First-principles data

In experiments on Br2 Sr1 (P4/n), the volume is 32.22 Å³/atom (diffraction). r2SCAN predicts that Br2 Sr1 (space group P4/n) has a volume of 32.6 Å³/atom. r²SCAN+DMFT at 600 K with a fixed double counting, paramagnetic gives Al1 B1 Cr1 (space group Cmcm) a paramagnet's gap by DMFT of 0.0 eV and a mass enhancement by DMFT of 1.22. r2SCAN predicts that the (10-11) surface of ilmenite-type CuVO3 (space group R-3) has a surface energy of 0.78 J/m2. r²SCAN+U gives a configurationally random alloy of Ta2V0.083Mg0.917O6 (space group P42/mnm) a volume of 11.4 Å³/atom. r²SCAN with HSE06's shift predicts that amorphous Ge11Sb12Te77 (remark: a learned potential made the glass) has a refractive index at 1550 nm of 4.757. HSE06 predicts that the (001) surface of Nb2O3 (space group C2/c) (9.2 Å film) has a work function of 4.16 eV. r2SCAN predicts that Al2 O4 Sn1 (space group Ama2) has a shear modulus of 35 GPa and a Young's modulus of 90 GPa. r2SCAN predicts that Ge1 La2 Si3 Zn4 (space group P-4m2) has a nearest neighbours (Zn–Si) of 2.41 Å, a nearest neighbours (Zn–Ge) of 2.53 Å and a nearest neighbours (La–Ge) of 3.29 Å.